formula & space group & system & method & remark & result & experiment \\
\hline
K2SrI4 & I-42d & - & r²SCAN+rVV10 & - & magnetization M 0.00 μ_B/atom & - \\
Hg3TiMoO2F8 & P-1 & - & HSE06 & - & calculated direct band gap 3.24 eV & - \\
LaPt2Zn & P63/mmc & - & MACE-MPA-0 (machine-learned potential) & - & lowest zone-centre optic mode frequency (negative when imaginary) 27.03 cm^-1 & - \\
NaBiHgF6 & P3 & - & r2SCAN & - & magnetization M 0.00 μ_B/atom & - \\
K3LiIrO4 & C2/m & - & r2SCAN & - & highest magnetic moment on any atom 1.12 Bohr magnetons; μ_0M_s 0.00 T; E(lowest non-FM order) − E(FM) -4 meV per magnetic atom & - \\
RbMg2Ta3O10 & P4/mmm & - & a calculation of effective masses (r²SCAN on HSE06's structure, without spin-orbit coupling) & - & ⟨m_h*⟩ 1.77 m0; electron DOS mass 1.66 m0; effective electron mass m_n* in the direction of lowest mass 0.39 m0; energy of the next band above the CBM at the same k-point, relative to the CBM 0.00 eV; m*_DOS,h 2.25 m0; m_h* along the lightest direction 1.18 m0 & - \\
CoTeO4 & Pnc2 & - & r²SCAN+U+rVV10 & - & mean atomic volume 11.0 Å³ per atom & - \\
Co2PdPtNi4 & P2/m & 1 + 1 superlattice & PW91 & - & calculated energy band gap 0.00 eV & - \\
hcp zinc & - & (0001) in-plane biaxial strain of +2.4% & PBEsol+D3(BJ) & - & orientationally averaged unscreened plasma frequency 9.061 eV; basal-plane Drude plasma energy ħω_p 7.940 eV; intraband plasma energy for polarisation parallel to the c axis 10.96 eV; product of resistivity and electron mean free path, averaged over directions 8.475 10⁻¹⁶ Ω m²; in-plane ρλ product 10.24 10⁻¹⁶ Ω m²; out-of-plane (c-axis) ρλ product 6.304 10⁻¹⁶ Ω m² & unstrained Zn (P63/mmc): plasma energy = 10 eV \\
Heusler ZrNi2In & - & - & LDA (VWN)+SOC & - & electronic density of states near the Fermi level (within about 0.2 eV) 0.801 states/eV per atom; average electron speed at the Fermi level 3.383 10⁵ m/s & - \\
zinc blende cadmium telluride & - & (001) in-plane biaxial strain of +2% & Stillinger-Weber (force field) & without LO-TO splitting & highest Γ-point phonon frequency 168 cm^-1 & unstrained CdTe (F-43m): highest zone-centre phonon = 141 cm⁻¹ (Raman scattering) \\
SrCrCl4 & I4/mcm & - & r²SCAN+U+rVV10 & - & theoretical density 3.07 g/cm^3; energy relative to competing phases 24 meV per atom & - \\
Al2SiCN2 & Cmc21 & - & r2SCAN & - & enthalpy of formation -1.10 eV per atom & - \\
ScMoSi & P-62m & - & PET-OMAD, quasi-harmonic to first order (on a structure that the potential relaxed and DFT didn't) & - & α_L (directional avg., 300 K, ML potential) 8.9 10⁻⁶/K; mean linear thermal expansion coefficient from 300 to 1000 K predicted by a machine-learning potential 9.6 10⁻⁶/K; average Grüneisen parameter at 300 K from a machine-learning potential 1.63; a-axis CTE at 300 K (MLIP) 7.6 10⁻⁶/K; coefficient of thermal expansion in the b direction at 300 K calculated with a machine learning interatomic potential 7.6 10⁻⁶/K; linear thermal expansion coefficient α_c at 300 K calculated with a machine learning interatomic potential 11.4 10⁻⁶/K & - \\
Ba2BiNbO6 & R-3 & - & PBE & - & theoretical density 6.94 g/cm^3; energy relative to competing phases 26 meV per atom; crystal binding energy relative to isolated atoms 5.67 eV per atom & - \\
ordered Zn0.75Cd0.25O & Pm-3m & - & LDA & doubtful: the cell and its end members may not have kept one structure & ΔE_mix vs. Fm-3m CdO and Fm-3m ZnO 109.3 meV per atom & - \\